First-principles data

| Compound | Symmetry | Case | Method | Remark | Result | observed |
|---|---|---|---|---|---|---|
| Fe3Al4 | I4/mmm, #139 | - | DFT (r2SCAN) | - | density 5.16 g/cm³; energy above competing phases 56 meV/atom; cohesive energy 4.25 eV/atom; states at Fermi level 0.38 per eV per atom | - |
| Nb5Pt4Zn | P4/mmm, #123 | - | DFT (r2SCAN) | - | interband ε2 (0.5 eV) 50; interband ε2 (0.75 eV) 33; interband ε2 (1 eV) 32; interband ε2 (1.25 eV) 35; interband ε2 (1.5 eV) 38; interband ε2 (2 eV) 28 | - |
| hexagonal zinc(II) selenide | - | - | DFT (r2SCAN) | - | spontaneous polarisation 57.7 μC/cm²; switching barrier upper bound 190 meV/atom; polar well depth upper bound 190 meV/atom; ideal switching field upper bound 37.6 MV/cm; non-polar reference's energy above the crystal 190 meV/atom | - |
| Ta3Cu | Pm-3n, #223 | - | TM | - | density of states within about 0.2 eV of the Fermi level 1.380 states/eV per atom | - |
| Ca2RhAl3 | R-3m, #166 | - | DFT (r2SCAN) | - | plasma frequency 4.44 eV; rms Fermi velocity 5.75 ×10⁵ m/s; resistivity times mean free path 15.5 ×10⁻¹⁶ Ω m²; lowest plasma frequency 4.42 eV; highest plasma frequency 4.48 eV; resistivity times mean free path along best axis 15.4 ×10⁻¹⁶ Ω m² | - |
| IrPdAl2 | P4/mmm, #123 | - | DFT (r2SCAN) | - | states at the Fermi level per eV per atom of its element (Ir 5d) 0.41; states at the Fermi level per eV per atom of its element (Pd 4d) 0.20; states at the Fermi level per eV per atom of its element (Al 3p) 0.21 | - |
| CdSnSbP | I212121 | - | r2SCAN with spin–orbit coupling | The undoped crystal's own electrons and holes change the coefficient by 10 μV/K or more up to 10¹⁸ per cm³ at 300 K, up to 10¹⁹ at 600 K and up to 10²⁰ at 900 K, and the second set's often at heavier doping and lower temperature too. Those values, of which some even have their sign reversed, hang on the gap, and on giving electrons and holes the same relaxation time. r2SCAN usually makes a gap too narrow. HSE06 gives these bands a gap of 0.28 eV | undoped Seebeck coefficient with scattering by density of states (300 K) -65 μV/K; undoped Seebeck coefficient with scattering by density of states (600 K) -37 μV/K; undoped Seebeck coefficient with scattering by density of states (900 K) -27 μV/K | - |
| HfMnIrRh | F-43m, #216 | - | LAK | - | calculated band gap 0.0 eV | - |
| SiC (110) (F-43m) grown on tetragonal BaSe3 (100) | - | - | r2SCAN+rVV10 with HSE06 band edges | - | valence offset (film less substrate) -1.19 eV; conduction offset (film less substrate) -0.821 eV | - |
| hexagonal delafossite copper scandium oxide | - | vacancy on the O sublattice | r2SCAN with HSE06 band edges | further charges may be stable | zero phonon line (electron capture at charge +1) 2.51 eV; relaxation energy (electron capture at charge +1) 0.52 eV; mean phonon energy (electron capture at charge +1) 43 meV; lower bound on the Huang Rhys factor (electron capture at charge +1) 11.9; classical barrier to nonradiative capture (electron capture at charge +1) 1.93 eV; emission peak if radiative (electron capture at charge +1) 2.00 eV | - |
| Ba2Ag4BiAs3 | P-4m2, #115 | neutral vacancy on the As sublattice (4-fold site), 30-atom cell | DFT-PBEsol | - | density of states within about 0.4 eV of the Fermi level 0.277 states/eV per atom | - |
| Sr5Au2Bi5 | C2/m | - | r2SCAN+rVV10 | - | states at the Fermi level per eV per atom of its element (Sr 4d) 0.24; states at the Fermi level per eV per atom of its element (Au 5d) 0.057; states at the Fermi level per eV per atom of its element (Bi 6s) 0.016; states at the Fermi level per eV per atom of its element (Bi 6p) 0.52 | - |
| Na3In3IrO8 | R-3m | - | DFT (r2SCAN) | - | electrons per atom (filled shells, In 5s) 0.6; band centre from the valence band top (filled shells, In 5s) -5.78 eV; electrons per atom (filled shells, In 5p) 0.7; band centre from the valence band top (filled shells, In 5p) -4.40 eV; electrons per atom (filled shells, Ir 5d) 6.7; band centre from the valence band top (filled shells, Ir 5d) -3.13 eV | - |
| ScP3O9 (scandium metaphosphate) | Cc, #9 | - | DFT (r2SCAN) | - | volume 13 Å³/atom | ScP3O9 (I-43d): volume 14.24 Å³/atom (diffraction) |
| Ba2Zn3Sn4Ge | P-4m2 | - | DFT (r2SCAN) | - | states at Fermi level with spin-orbit coupling 0.26 per eV per atom | - |
| SrAu2SiTe4 | I222, #23 | (001) surface plane, outermost layer 2 Te, subsurface SrAu2Si, from the bulk band edges | hybrid DFT (HSE06) | - | surface electron affinity 4.6 eV | - |
| Rb2CdPu3O12 | P-1 | - | r2SCAN+U | - | volume 18 Å³/atom | - |
| In2TiO5 (indium titanate) | Cmcm, #63 | - | DFT (r2SCAN) | - | mean Bader charge (In) 1.99 e; mean Bader charge (Ti) 2.36 e; mean Bader charge (O) -1.27 e | - |
| Heusler Pd2ZrIn | - | - | rVV10 | - | energy of formation -0.7 eV/atom | - |
| Ba2Sb2Te | I4/mmm, #139 | - | r2SCAN+rVV10 | - | field gradient Vzz (Ba) 1.79 ×10²¹ V/m²; field gradient's asymmetry (Ba) 0.00; quadrupole coupling size (Ba) 10.2 MHz; highest NQR line (Ba) 5.12 MHz; field gradient Vzz (Sb) -51.0 ×10²¹ V/m²; field gradient's asymmetry (Sb) 0.00 | - |
| Ca5Au4 | P21/c, #14 | (001) surface plane | r2SCAN+rVV10 | - | work function 2.9 eV | - |
| FeBr3 (ferric bromide) | P1, #1 | - | r2SCAN+U+rVV10 | - | mean electron mass 8.30 m_e | - |
| K3Sr2BiO6 | C2/m, #12 | - | DFT (r2SCAN) | - | distance to the next valence band 0.00 eV | - |
| Rb3Sc3NpS8 | R-3m, #166 | - | r2SCAN+rVV10 | - | quadrupole coupling size (Sc) 2.44 MHz; highest NQR line (Sc) 0.475 MHz | - |
| V4CdO10 | Amm2, #38 | +1.5% uniaxial strain along [001] | DFT (r2SCAN) | - | density of states within about 0.4 eV of the Fermi level 0.207 states/eV per atom; spin polarisation near the Fermi level 87.79 %; largest spin moment on one atom 0.700 μB; energy relative to the unstrained cell 0.520 meV/atom; uniaxial stress, positive in tension 0.806 GPa | - |
| BaSn2S5 | Pccn, #56 | - | r2SCAN0 | - | calculated least direct gap 3.67 eV | - |
| V2GeC | P63/mmc | - | BEEF-vdW | - | lattice constant a 3.006 Å; lattice constant c 12.228 Å | a = 3.003, c = 12.256 Å (powder XRD) |
| MgHg2Pb2Se5 | I-4m2, #119 | - | hybrid DFT (HSE06) | - | density 6.293 g/cm³; mean distance to the nearest neighbour 2.739 Å; lattice constant a 4.459 Å; lattice constant c 32.77 Å; mean distance from the Pb site to its 4 nearest neighbours 2.942 Å | - |
| YSn | Pnma, #62 | 119Sn Mössbauer spectrum | DFT (r2SCAN) | - | isomer shift against CaSnO3 or SnO2 (Sn) 1.87 mm/s; quadrupole splitting (Sn) 1.15 mm/s; field gradient Vzz (Sn) -13.9 ×10²¹ V/m²; field gradient's asymmetry (Sn) 0.15 | - |
| AuSnSbTe3 | P21/m, #11 | - | hybrid DFT (HSE06) | - | calculated band gap 0.6 eV | - |
| Sr5As4 | Cmce, #64 | (001) surface plane, outermost layer 2 Sr, subsurface As | r2SCAN+rVV10 | - | calculated gap at face 0.67 eV | - |
| BaCa5Te6 | C2/m, #12 | Ca interstitial, in the growth that favours it most | r2SCAN+rVV10 with HSE06 band edges | further charges may be stable | formation energy with Fermi level in mid gap 1.19 eV | - |